[r²SCAN, of the electrons alone] CsCeCuS3 (Cmcm): index of refraction = 2.596, double refraction = 0.908
[HSE] TaHg2KF6 (Fm-3m, No. 225): calculated min. direct gap = 4.10 eV
[r²SCAN+D4] TaCO4 (Cmmm, No. 65): mean atomic volume = 15 Å3/atom
[r²SCAN] hexagonal ReB2: mean atomic volume = 9 Å3/atom; vs expt.: volume 9.08 Å³/atom (diffraction)
[GGA-PBEsol] ScIn2N3 (P-3m1, No. 164): ΘD (elastic) = 561.3 K
[HSE06, on the structure from r²SCAN, of the electrons alone, at long wavelengths] KSbB2O6 (R-3, No. 148): optical birefringence from the HSE06 hybrid functional = 0.174, n (HSE06) = 1.637
[r²SCAN] InLu3 (Pm-3m, No. 221): net spin moment = 0.0 μB per atom
[r²SCAN+rVV10] TlKTe2 (I-4, No. 82): ΔEf = -0.6 eV per atom
[r²SCAN+rVV10] In5PdPr (P4/mmm, No. 123): mean atomic volume = 24 Å3/atom
[GGA-PBE] SnCd2Se2Te (P3m1, No. 156), P = 6 GPa: mean atomic volume = 24 Å3/atom
[r²SCAN+U] Co3O4H (Pm, No. 6): calculated density = 5.35 g/cm^3, energy relative to competing phases = 141 meV/atom
[r²SCAN] Ba5Sb3 (P4/mmm), no spin: calculated density = 4.83 g/cm^3, cohesion energy = 3.35 eV per atom, DOS at EF = 0.254 per eV per atom; vs expt.: Ba5Sb3 (Mn5Si3 type, P63/mcm): density 5.25 g/cm³ (X-ray diffraction)
[GGA-PBE] Ta8GeTe (P4/nmm, No. 129): mean atomic volume = 19 Å3/atom
[GGA-PBEsol] Ti2TaC3 (P-3m1, No. 164): electrical resistivity at 300 K = 15 micro-ohm cm
[r²SCAN+U] FeRbF3 (P4/mmm, No. 123): mean atomic volume = 15 Å3/atom
[r²SCAN+rVV10] CdSr2N2 (I4/mmm, No. 139): ΔEf = -0.6 eV per atom
[r²SCAN+rVV10] LuOCl (P4/nmm): ΔEf = -3.4 eV per atom; vs expt.: LuOCl (phase not stated): formation enthalpy -227 kcal/mol, or -3.28 eV/atom (298 K)
[r²SCAN+rVV10] TaSeF3 (Cmc2_1, No. 36): calculated density = 5.66 g/cm^3, energy relative to competing phases = 146 meV/atom, cohesion energy = 5.34 eV per atom
[r²SCAN] Si4GeC3 (P-43m, No. 215), substitutional B on the Ge site (BGe), site fraction 1/4: ΔE_sub = -2.0 eV
[r²SCAN] BaCs3F5 (R3m, No. 160): calculated density = 4.59 g/cm^3, cohesion energy = 4.19 eV per atom
[r²SCAN] Ti2V2AlC2N (P63/mmc): calculated density = 5.02 g/cm^3, cohesion energy = 6.34 eV per atom, DOS at EF = 0.193 per eV per atom
[r²SCAN+rVV10] TiCaN2 (Pmmn, No. 59): calculated density = 3.64 g/cm^3, energy relative to competing phases = -87 meV/atom, cohesion energy = 5.88 eV per atom
[MACE-MPA-0 (machine-learned potential)] CdPbSi2O7 (C2): frequency of the lowest Γ-point optical mode (negative values denote imaginary frequencies) = 59.76 cm⁻¹
[r²SCAN+rVV10] Yb5Rb2Si12 (Immm, No. 71): calculated density = 5.71 g/cm^3, energy relative to competing phases = 50 meV/atom, cohesion energy = 4.16 eV per atom, DOS at EF = 0.43 per eV per atom